DFT results

trigonal Nb5S8 [P312, trigonal]
functional: r2SCAN+rVV10
crystal density: 4.98 g/cc

triclinic In4Hf3O12 [P1, triclinic]
functional: DFT-r2SCAN
strong-absorption onset (α = 10 μm⁻¹): 4.583 eV
reflectivity at 589 nm: 12.83 %
n(589 nm): 2.116
k (589 nm): 0.000
n(193 nm): 2.446
k (193 nm): 0.793

HfSn contact on 3C-SiC(110)
functional: r2SCAN with HSE06 band edges
remark: this method failed its lab check
ΦBn: 0.30 eV
ΦBp: 1.92 eV

trigonal SrLaPt2P2 [P-3m1, trigonal], -1% biaxial strain parallel to (0001)
functional: DFT-r2SCAN
length of lattice vector a: 4.129 angstrom
unit-cell parameter c: 8.675 angstrom
crystal density: 8.798 g/cc
mean distance to the closest neighbouring atom: 2.661 angstrom
minimum first-shell distance around Sr: 3.260 angstrom
maximum first-shell Sr–neighbour separation r_max: 3.280 angstrom

defect chalcopyrite ZnGa2Se4 [I-4], F on Se's site, in the growth that favours it most
functional: r2SCAN with HSE06 band edges
remark: further charges may be stable
charge-state +1 formation energy (EF at the VB maximum): -0.04 eV
charge-state -1 formation energy (EF at the VB maximum): 3.38 eV
charge-state -2 formation energy (EF at the VB maximum): 6.35 eV

orthorhombic La4SbTe3 [Cmmm, orthorhombic]
functional: r2SCAN+rVV10
average Bader charge of La: 1.52 e
average Bader charge of Sb: -1.75 e
average Bader charge of Te: -1.45 e

Gd13Sc3O24 [R-3], site: Gd1
functional: an estimate of Ce³⁺'s light (PBEsol ΔSCF and a learned potential's force constants)
estimated Ce³⁺ Stokes shift: 0.41 eV
estimated spectral width of each of the two luminescence bands of trivalent cerium at 300 K: 275 meV

monoclinic Tl3CeSb2Se6 [C2/m, monoclinic]
functional: r2SCAN+rVV10 shifted to the HSE06 gap
long-wavelength index of refraction: 3.36
high-frequency relative permittivity: 11.3
n(589 nm): 4.00
long-wavelength birefringence: 0.058
birefringence at 589 nm: 0.197
direct absorption edge (α = 1 μm⁻¹): 2.23 eV

tetragonal Ba7SnBi2O2 (001) surface [I4/mmm, tetragonal], Ba termination above Bi
functional: r2SCAN+rVV10
directionally averaged tensile surface stress: 0.4 N/m

trigonal Ba2CaTe3 [P-3m1, trigonal], K_Ba center, defect formation energy minimized over growth conditions
functional: r2SCAN+rVV10 with HSE06 band edges
remark: further charges may be stable
formation energy (EF = Eg/2): -0.15 eV

monoclinic SrPt2InSb [P21/m, monoclinic]
functional: DFT-r2SCAN
incompressibility: 96 GPa

rhombohedral CaNiRh2Ga4 [R-3m, rhombohedral]
functional: DFT-r2SCAN
volume per atom: 16.5 Å³ per atom